First-principles data

Boltzmann equation in r2SCAN gives ZnBe5O6 (P31m) (temperature: 300) an avg. lattice thermal conductivity (LTC) at room temperature with the r2SCAN meta-GGA of 44.3 W m-1 K-1, a worst-direction phonon thermal conductivity kph at room temperature (Boltzmann transport, r2SCAN) of 42.89 W m-1 K-1, a max-to-min anisotropy ratio of the phonon thermal conductivity at room temperature from r²SCAN BTE calculations of 1.10, a mean relative phonon linewidth at room temperature (BTE, r2SCAN) of 0.49 % and a coherence fraction κC/(κP + κC) at room temperature from r2SCAN BTE calculations of 1.43 %.

r²SCAN gives Mg2PdIn8 (P4/mmm) a shortest Pd–In bond length of 2.79 Å, a dNN(In–In) of 3.17 Å and a shortest Mg–In bond length of 3.23 Å.

r2SCAN+rVV10 predicts that C11H11ClN2O3 (P-1) has an n-type DOS effective mass of 6.5 m₀, an effective density of states in the conduction band at room temperature of 4.2e+20 cm^-3, a splitting between the lowest and second-lowest conduction bands of 0.17 eV, an effective mass of holes of 17 m₀, a hole DOS mass mdh of 18 m₀ and a valence band effective density of states Nv at room temperature of 1.9e+21 cm^-3.

r2SCAN+rVV10 gives Sn4Se3S (Pm) a shortest Sn–S bond length of 2.62 Å and a shortest Sn–Se bond length of 2.75 Å.

r2SCAN with HSE06 band edges gives Si (111) covered by PtSi, with interfacial Pd (remark: this method failed its lab check) an n-type SBH of 0.65 eV and a p-type SBH of 0.47 eV.

r²SCAN predicts that Sc3Al5O12 (Ia-3d) has a Wulff shape flatness of 1, an elongation of the Wulff shape of 1 and a ΔEf (5 nm particle) of -3.349 eV atom⁻¹.

r2SCAN+U predicts that Co8O2(AsO6)(AsO4)2 (C2/m) has a maximum sphere-projected spin moment of 2.63 μ_B and an energy change from the most favourable altermagnetic order to the most favourable competing order of -9.6 meV per magnetic atom.

vdW-DF3-opt2 gives ScCu2 (I4/mmm) a lattice parameter along the a axis of 3.286 Å and a c lattice constant of 8.262 Å.

MS0 gives InAl4N5 (R3m) a conduction-band effective mass of 0.33 m₀.

r²SCAN gives a (10-10) thin film of AuBi (≈12-Å-thick layer) a DOS near EF (about ±0.2 eV) of 0.374 states/eV per atom.

HSE predicts that Ba3In2As3P (C2) (P = 4 GPa) has a volume per atom of 29.3 Å3/atom.

r²SCAN gives La5RhZn4 (P4/mmm) an ε1 at 633 nm of -1.1 and an imaginary dielectric function ε2(633 nm) of 19.

r2SCAN+rVV10 shifted to the HSE06 gap gives monoclinic thallium gallium selenide a RI (long-wavelength limit) of 2.75, an electronic part of the relative permittivity (εel) of 7.56, a n at 589 nm of 3.07, a static electronic birefringence of 0.126, a birefringence Δn at 589 nm of 0.239 and a direct optical absorption onset E_onset at 1 μm⁻¹ of 2.24 eV. Experiment gives it a refractive index of 2.9 (single crystal, at 633 nm, light polarisation listed as parallel, [001] acoustic wave) and an electronic permittivity of 7.84 (in the basal plane, 300 K, Wemple-DiDomenico fit to the visible and near-infrared index).

r²SCAN predicts that the (001) surface of D022 NbPd3 (I4/mmm) has a γ_surf of 2.18 J m⁻².

r2SCAN shifted to the HSE06 gap predicts that PbTa3(PO4)6 (R3) has a computed offset of the absorption onset above the band gap of 2.04 eV, a direct optical absorption onset E_onset at 10 μm⁻¹ of 3.35 eV, a direct absorption coefficient at 589 nm of 0.00 per μm and a theoretical maximum power conversion efficiency of a 0.5 μm thick solar cell from direct absorption of 0.7 %.

r²SCAN gives LaSc2In3 (P4/mmm) a colour parameter L* of 79, a colour parameter a* of -2, a b* of 3 and a metric chroma C*ab of 4.